Simulation summary

We ran r2SCAN with spin–orbit coupling on electron transport in lanthanum zirconate pyrochlore and found that its highest power factor normalised by the relaxation time at room temperature is 5.5 ×10¹⁰ W/(m K² s), its highest power factor normalised by the relaxation time at 600 K is 12 ×10¹⁰ W/(m K² s) and its highest power factor normalised by the relaxation time at 900 K is 15 ×10¹⁰ W/(m K² s).
When zircon-type yttrium orthovanadate is calculated with r²SCAN, the bulk modulus is 139 GPa. Measurements on YVO4 (I41/amd) find a bulk modulus of 130 GPa (powder, high-pressure X-ray diffraction in nitrogen).
We ran r2SCAN with HSE06 band edges on an oxygen interstitial (O_{i}) in silver orthosilicate (space group P42/n, #86) and found that its lattice relaxation energy for electron capture by the +1 charge state is 0.29 eV, its average vibrational quantum for electron capture by a centre of charge +1 is 51 meV and its emission FWHM at room temperature for electron capture in charge state +1 is 0.33 eV.
We ran r2SCAN+rVV10 on GaBaSbS4 (space group P21/m, #11) and found that its Vzz(Ba) is 5.85 ×10²¹ V/m², its Ba quadrupolar asymmetry parameter ηQ is 0.77, its size of the Ba NMR quadrupolar coupling CQ is 33.4 MHz, its highest NQR transition frequency for Ba is 18.2 MHz, its Vzz(Ga) is -4.87 ×10²¹ V/m² and its Ga quadrupolar asymmetry parameter ηQ is 0.13.
We ran r2SCAN+rVV10 on Im-3m Ir3Ge7(110) on Fm-3m Cu(110) and found that its work of separation per unit area is 2.73 J/m², its shortest interatomic distance across the interface is 2.44 Å and its contact potential difference is 0.242 eV.
We ran r2SCAN with spin–orbit coupling on electron transport in RbLiB2H8 (space group Cmc21, #36) and found that its highest power factor normalised by the relaxation time at room temperature is 3.8 ×10¹⁰ W/(m K² s), its highest power factor normalised by the relaxation time at 600 K is 10 ×10¹⁰ W/(m K² s) and its highest power factor normalised by the relaxation time at 900 K is 19 ×10¹⁰ W/(m K² s).
We ran r2SCAN+rVV10 and r2SCAN on tin diselenide (space group Fd-3m, #227) and found that its Frohlich constant for electrons is 0.750, its electron polaron stabilization energy is 18 meV, its electron-polaron mass m_pol is 0.39 m_e, its Fröhlich polaron coupling constant for holes is 1.15, its polaronic binding energy of a hole is 28 meV and its polaronic hole mass is 0.82 m_e.
We ran r²SCAN on MnNiPdPt (space group Pmmm) and found that its size of the Ni NMR quadrupolar coupling CQ is 9.73 MHz, its highest NQR transition frequency for Ni is 5.50 MHz, its Vzz(Pd) is 2.80 ×10²¹ V/m², its size of the Pd NMR quadrupolar coupling CQ is 44.7 MHz and its highest NQR transition frequency for Pd is 13.2 MHz.
We ran r2SCAN+rVV10 on Sr2InGaN (space group P21/m) and found that its first-neighbor distance r(Ga–N) is 1.88 Å, its first-neighbor distance r(Sr–N) is 2.54 Å and its first-neighbor distance r(In–Ga) is 2.66 Å.
We ran r²SCAN on PuLiN2 (space group I41/amd, #141) and found that its ε2^inter(0.5 eV) is 26, its ε2^inter(0.75 eV) is 9.2, its ε2^inter(1 eV) is 11, its ε2^inter(1.25 eV) is 6.9, its ε2^inter(1.5 eV) is 5.9 and its ε2^inter(2 eV) is 4.6.
When C40H26K2O8 (space group C2/c, #15) is calculated with r2SCAN+rVV10, the Vzz(K) is -2.39 ×10²¹ V/m², the K quadrupolar asymmetry parameter ηQ is 0.09, the size of the K NMR quadrupolar coupling CQ is 3.48 MHz and the highest NQR transition frequency for K is 1.74 MHz.
We ran r²SCAN on Au6Pd2Mn (space group C2/m, #12) and found that its elastic modulus c44 is 56.4 GPa, its elastic modulus c55 is 34.6 GPa, its elastic modulus c66 is 61.3 GPa, its elastic modulus c15 is 0.5 GPa, its elastic modulus c25 is -0.7 GPa and its elastic modulus c35 is -0.5 GPa.